DFT results

Within DFT (r2SCAN), Cu10Sn3 is found to have a volumetric change from elements to compound of -8.57 %, a formation energy of 2.5 kJ/mol and an energy above the convex hull of competing phases of 32.5 kJ/mol.

Within PET-OMAD-S (machine-learned potential), scheelite-type calcium molybdate (CaMoO4) in I4$_{1}$/a is found to have a minimum optical phonon frequency ω$_{min}$ at the Γ point (imaginary modes negative) of 104.3 cm-1, a mean coefficient of linear thermal expansion at T = 300 K of 14.44 ppm/K, a mode-averaged Grüneisen parameter at T = 300 K of 1.413, a Cp (300 K) of 116.28 J/(mol K) and an entropy at 298.15 K of 124.92 J/(mol K). In the lab, it shows a linear thermal expansion coefficient of 15.9 10⁻⁶/K (scheelite, polycrystal, 298 to 1123 K, dilatometry), a Grüneisen parameter of 0.884 (293 K, Hill average from single-crystal elastic constants), a heat capacity of 117.2 J/(mol K) (298 K) and a standard entropy of 122.6 J/(mol K) (298.15 K, evaluated compilation).

Within DFT (r2SCAN), Cs$_{2}$H$_{6}$TeO$_{6}$Cl$_{2}$ in P2$_{1}$/c is found to have a lattice vibrational entropy at 50 K of 68 J/(mol K), a lattice vibrational entropy at 100 K of 153 J/(mol K), a lattice vibrational entropy at 200 K of 280 J/(mol K), a lattice vibrational entropy at 298 K of 377 J/(mol K), a lattice vibrational entropy at 600 K of 590 J/(mol K) and a lattice vibrational entropy at 1000 K of 768 J/(mol K).

Within PET-OMAD-S (machine-learned potential), TiOs in R$\bar{3}$m is found to have a mean coefficient of linear thermal expansion at T = 300 K of 6.980 ppm/K, a mode-averaged Grüneisen parameter at T = 300 K of 1.846, a Cp (300 K) of 46.34 J/(mol K) and an entropy at 298.15 K of 57.60 J/(mol K).

La3CuSiS7 in P63 was studied in DFT (r2SCAN), where its lattice vibrational entropy at 50 K equals 35 J/(mol K), its lattice vibrational entropy at 100 K equals 115 J/(mol K), its lattice vibrational entropy at 200 K equals 257 J/(mol K), its lattice vibrational entropy at 298 K equals 359 J/(mol K), its lattice vibrational entropy at 600 K equals 557 J/(mol K) and its lattice vibrational entropy at 1000 K equals 707 J/(mol K).

Cu$_{2}$ZnSiTe$_{2}$S$_{2}$ in Fmm2 was studied in r²SCAN, harmonic, at constant volume, where its harmonic heat capacity C$_{V}$ at 298 K (r2SCAN) equals 184.0 J/(mol K).

silver selenite (Ag2SeO3) in P2$_{1}$/c was studied in DFT (r2SCAN), where its heat capacity at constant volume (50 K) equals 52.8 J/(mol K), its heat capacity at constant volume (100 K) equals 82.8 J/(mol K), its heat capacity at constant volume (200 K) equals 111.0 J/(mol K), its heat capacity at constant volume (298 K) equals 126.0 J/(mol K), its heat capacity at constant volume (600 K) equals 142.2 J/(mol K) and its heat capacity at constant volume (1000 K) equals 146.4 J/(mol K).

Within DFT (r2SCAN), liberite (lithium beryllium silicate) (Li2BeSiO4) is found to have a heat capacity at constant volume (50 K) of 4.8 J/(mol K), a heat capacity at constant volume (100 K) of 26.4 J/(mol K), a heat capacity at constant volume (200 K) of 81.6 J/(mol K), a heat capacity at constant volume (298 K) of 121.6 J/(mol K), a heat capacity at constant volume (600 K) of 172.0 J/(mol K) and a heat capacity at constant volume (1000 K) of 188.8 J/(mol K).

Within r²SCAN+rVV10, Ba$_{3}$MnUS$_{6}$ in R$\bar{3}$c is found to have a lattice vibrational entropy at 50 K of 46 J/(mol K), a lattice vibrational entropy at 100 K of 139 J/(mol K), a lattice vibrational entropy at 200 K of 287 J/(mol K), a lattice vibrational entropy at 298 K of 388 J/(mol K), a lattice vibrational entropy at 600 K of 573 J/(mol K) and a lattice vibrational entropy at 1000 K of 713 J/(mol K).

Within DFT (r2SCAN), ScPdB$_{4}$ in Pbam is found to have a formation energy relative to the convex hull of 83 meV atom⁻¹, an atomization energy per atom of 5.93 eV atom⁻¹, an electronic DOS g(E$_{F}$) of 0.32 per eV per atom, a bare electronic specific heat coefficient γ of 4.50 mJ/(mol K²) and a density of 5.53 g/cm3.

NiRuGe$_{4}$ in I4/mcm was studied in DFT (r2SCAN), where its formation energy relative to the convex hull equals 136 meV atom⁻¹, its atomization energy per atom equals 4.50 eV atom⁻¹, its electronic DOS g(E$_{F}$) equals 0.37 per eV per atom, its bare electronic specific heat coefficient γ equals 5.22 mJ/(mol K²) and its density equals 8.30 g/cm3.

Within DFT (r2SCAN), Ag$_{2}$CdSiSeS$_{3}$ in Cm is found to have a lattice vibrational entropy at 50 K of 60.8 J/(mol K), a lattice vibrational entropy at 100 K of 126.4 J/(mol K), a lattice vibrational entropy at 200 K of 225.6 J/(mol K), a lattice vibrational entropy at 298 K of 295.2 J/(mol K), a lattice vibrational entropy at 600 K of 427.2 J/(mol K) and a lattice vibrational entropy at 1000 K of 527.2 J/(mol K).

Y$_{6}$GaSe$_{2}$S$_{3}$ in C2/m was studied in DFT (r2SCAN), where its formation energy relative to the convex hull equals 10 meV atom⁻¹, its atomization energy per atom equals 5.42 eV atom⁻¹, its electronic DOS g(E$_{F}$) equals 0.34 per eV per atom, its bare electronic specific heat coefficient γ equals 9.7 mJ/(mol K²) and its density equals 5.17 g/cm3.

Within DFT (r2SCAN), Cd$_{4}$ZnS$_{5}$ in R3m is found to have a heat capacity at constant volume (50 K) of 83 J/(mol K), a heat capacity at constant volume (100 K) of 148 J/(mol K), a heat capacity at constant volume (200 K) of 211 J/(mol K), a heat capacity at constant volume (298 K) of 231 J/(mol K), a heat capacity at constant volume (600 K) of 244 J/(mol K) and a heat capacity at constant volume (1000 K) of 248 J/(mol K).

VCrB2 in Amm2 (at 10 GPa) was studied in PBEsol+DMFT, where its electronic specific heat coefficient C$_{el}$/T equals 6.512 mJ/(mol K²).

Within DFT (r2SCAN), FeOSe in P21/c is found to have a heat capacity at constant volume (50 K) of 16.2 J/(mol K), a heat capacity at constant volume (100 K) of 39.6 J/(mol K), a heat capacity at constant volume (200 K) of 60.9 J/(mol K), a heat capacity at constant volume (298 K) of 67.8 J/(mol K), a heat capacity at constant volume (600 K) of 72.9 J/(mol K) and a heat capacity at constant volume (1000 K) of 74.1 J/(mol K).